Computed values

With r2SCAN, of the electrons alone, at long wavelengths, we obtain for K$_{2}$SO$_{4}$ (Pnma, #62) a refractive index of 1.510 and a Δn of 0.006. Experimentally, it has a refractive index of 1.494 (arcanite, at 589 nm) and a size of the birefringence of 0.004.
With r2SCAN, of the electrons alone, we obtain for zinc-blende GaP (F-43m) a refractive index of 3.060 and a Δn of 0.000. In the lab, it shows a refractive index of 3.02.